Computed values

r2SCAN+rVV10 predicts that C20H18N4O15P2V4 (P-1) has a hole mass (at 2° from a) of 16 m_e. r²SCAN gives Rb₃Ca₂Cl₂F₅ (#139) a formation energy of -3.32 eV per atom. PET-OMat-S (machine-learned potential) gives Cu (Fm-3m) (+1.5% biaxial strain in the (110) plane) a volume of 12.0 Å³ per atom. Experimentally, unstrained Cu (Fm-3m) has a volume of 11.81 Å³/atom (diffraction). MGGAC gives GdVO₄ (#125) a magnetic moment of 1.17 μB per atom. r2SCAN and r2SCAN+rVV10 gives BiInSn₂S₅ (#36) a largest electrons' part of the Pockels coefficient of 3.66 pm/V. r2SCAN with HSE06 band edges predicts that the point defect V_{Ni} in SrNiF₆ (#166) (remark: further charges may be stable) has a transition level above valence band (-2/-4) of 3.87 eV and a transition level below conduction band (-2/-4) of 0.07 eV. HSE predicts that Ca3Mg2Fe(CO3)6 (P-1) has an electronic permittivity of 2.67, a refractive index of 1.64, a birefringence of 0.178, a reflectance below the gap of 0.058 and an electronic polarisability of 27.6 Å³ per formula unit. r²SCAN predicts that chalcopyrite CuAlTe₂ has a shear modulus of 27 GPa and a Young's modulus of 70 GPa. r2SCAN+rVV10 gives tetragonal BaTiO₃(110) on a LaTaO₄(100) substrate a work of separation of 1.34 J/m², a shortest distance across of 2.36 Å and an interface dipole of 0.262 eV. HSE gives Cu₃Te₂ (#164) (remark: without LO-TO splitting) a highest zone-center phonon of 171 cm⁻¹. r2SCAN+rVV10 predicts that Sr₂Ta₂O₇(010) on a CuGaSe₂(110) substrate has a work of separation of 0.795 J/m², a shortest distance across of 1.97 Å and an interface dipole of -1.44 eV. r²SCAN gives Ba12Hf6Zr5TiO36 (C2/m) a static dielectric constant of 63.5. r²SCAN gives InZr₄Cu (#123) a density of states within about 0.4 eV of the Fermi level of 0.802 states/eV per atom and a highest zone-centre vibration of the computed cell of 204.8 cm⁻¹. r²SCAN predicts that CuPdOSe (#129) has an absorption of a small sphere in water (400 to 700 nm) of 19 μm²/μm³ and an absorption of a small sphere in water (700 to 1350 nm) of 6.3 μm²/μm³. HSE predicts that AcMo(BO₃)₂ (#148) has a calculated band gap of 3.74 eV. r2SCAN + spin-orbit coupling gives ordered Sr₀.₈Ca₀.₂Te (#139) a undoped Seebeck coefficient (a, 900 K) of -313 μV/K.